When B2 MnZn (space group Pm-3m, no. 221) is calculated with DFT (PBE), the largest atomic magnetic moment is 3.32 μ_B, the μ_0M_s is 0.00 T, the magnitude of the spin polarization at the Fermi level is 0.0 % and the min(E$_{non}$-FM) − E$_{FM}$ is -31 meV per magnetic atom. In experiments on Mn0.50Zn0.50 (alloy, β1, CsCl type, Pm-3m), the ordered moment is 3.4 μB (for Mn, canted, total Mn moment, neutron diffraction).
When lutetium zirconium boride (Lu$_2$ZrB$_6$) (space group R-3m, no. 166) is calculated with DFT (PBE), the heat of formation is -0.80 eV/atom.
When titanium manganese hydride (Ti$_4$Mn$_4$H) (space group P4/mmm, no. 123) is calculated with DFT (r2SCAN), the theoretical density is 5.86 g/cm³, the cohesive energy of the solid is 3.93 eV/atom and the DOS at E$_F$ is 0.89 per eV per atom.
When potassium rhodium fluoride (KRhF$_6$) (space group R-3, no. 148) is calculated with DFT (r2SCAN), the net magnetic moment μ is 0.00 μ_B/atom.
We ran DFT (r2SCAN) on silver copper sulfide (AgCu$_2$S$_2$) (space group P-42$_1$m, no. 113) and found that its theoretical density is 5.92 g/cm³, its formation energy with respect to competing phases is 43 meV atom⁻¹, its cohesive energy of the solid is 3.50 eV/atom and its DOS at E$_F$ is 0.81 per eV per atom.
We ran DFT (PBEsol) on Ti2Nb2CuGe (space group F222) and found that its Allen–Dynes logarithmic average frequency is 17.8 meV, its defect-free London length λ$_L$ is 88 nm, its ξ$_{clean}$ is 80 nm, its superconducting gap variation over the Fermi surface is 35 % and its λ⟨ω²⟩ is 232 meV².
When lithium beryllium hydride (LiBe$_2$H$_5$) (space group C222$_1$, no. 20) is calculated with DFT (PBE), the net magnetic moment μ is 0.00 μ_B/atom.
When SbCNCl$_6$ (space group Cm, no. 8) is calculated with r2SCAN+D4, the heat of formation is -0.49 eV/atom.
We ran DFT (r2SCAN) on tantalum chromium hydride (TaCrH$_3$) (space group P4/nmm, no. 129) (without spin polarization) and found that its heat of formation is 0.06 eV/atom.
When modified-fluorite ruthenium dioxide is calculated with DFT (r2SCAN), the largest atomic magnetic moment is 0.57 μ_B, the μ_0M_s is 0.00 T, the magnitude of the spin polarization at the Fermi level is 0.0 % and the min(E$_{non}$-FM) − E$_{FM}$ is -6 meV per magnetic atom.
We ran DFT (r2SCAN) on NaTcO3 (space group Pm-3m) and found that its spectral width of the transparent region above the lowest plasmon frequency is 0.42 eV, its energy width of the hyperbolic regime is 0.00 eV, its C* value in CIELAB colour space is 72, its CIELAB L* is 75, its CIE a* is 17 and its b* value is 70.
When elpasolite K$_2$NaScF$_6$ is calculated with DFT (r2SCAN), the volume is 15.0 A^3/atom. Experiment gives it a volume of 15.20 Å³/atom (diffraction).